Computed values

HSE06 hybrid DFT gives Sr3CaH4Br4 (P4mm) a calculated electronic band gap of 4.82 eV.
r2SCAN meta-GGA predicts that SrIn2O4 (Fd-3m) has a crystal density of 5.96 g cm⁻³, an E_hull (compound itself excluded from the hull) of 60 meV/atom and a cohesive energy E_c of 4.75 eV per atom.
r2SCAN meta-GGA gives Sr2NiRh2 (Cmce) a net spin moment of 0.00 μB per atom.
GGA-PBEsol predicts that BaSeBr (Immm) (at the lattice parameters of BaSeI) (remark: without LO-TO splitting) has an ω_max(Γ) of 281 1/cm.
SOGGA predicts that ordered Mg0.5Cd0.5O (P4/nmm) has a hole conductivity effective mass (directional harmonic mean) of 0.707 mₑ.
MACE-MPA-0 (machine-learned potential) predicts that Hg2Zn6S7Se (P3m1) has an elastic stiffness coefficient c44 of 20.27 GPa, an isotropic Poisson ratio (VRH) of 0.323, an aggregate compressional wave velocity V_P of 4.259 km s⁻¹, a S-wave velocity of the polycrystalline material of 2.177 km s⁻¹ and a Debye temperature from elastic constants of 258.3 K.
DFT-LDA predicts that double perovskite Cs2NaFeCl6 has a Fe spin magnetic moment m_s of 3.74 μ_B. In experiments on Cs2NaFeCl6 (Fm-3m), the ordered moment is 3.4 μB (for Fe, 1.5 K, neutron powder diffraction).
EV93 predicts that C4H6P10 (P21/c) has a calculated electronic band gap of 0.38 eV.
TASK gives BiY2FeO6 (R3) (remark: not the ground state) a calculated electronic band gap of 1.82 eV.
r2SCAN, against HSE06's band edges predicts that iridium replacing hafnium in Sc4Hf3O12 (P-1) has a donor ionization energy ΔE_D from the conduction band edge of 3.75 eV, an acceptor charge transition level referenced to the VBM of 2.97 eV and an ionization energy of the deepest defect level, measured from the nearer band edge of 2.97 eV.
r2SCAN meta-GGA gives LiCrS2 (P-3m1) (at 300 kelvin) an ω at 50% κ_ph accumulation of 131 1/cm and an ω at 90% κ_ph accumulation of 206 1/cm.
DFT-LDA gives Sb2Se2Te (R3m) a lowest zone-center optical phonon frequency (negative if imaginary) of 53.43 1/cm.
r2SCAN+rVV10 predicts that the Ag2HgI4(001) surface (I-4) (outermost layer a half-occupied layer of Ag, subsurface 2 I) has a γ_surf of 0.17 J/m2.
r2SCAN meta-GGA gives Sr4NiPtCu2P4 (Imm2) (+2% (001) biaxial strain, out-of-plane dimension fixed) (remark: doubtful) a density of electronic states g(E) within roughly 0.4 eV on either side of the Fermi level of 0.303 states/eV per atom.
r2SCAN meta-GGA predicts that Ba2SrGe2 (C2/c) has a compression modulus of 24 GPa.
r2SCAN meta-GGA gives Ba2Y2O5 (C2/m) a C46 of 11.0 GPa.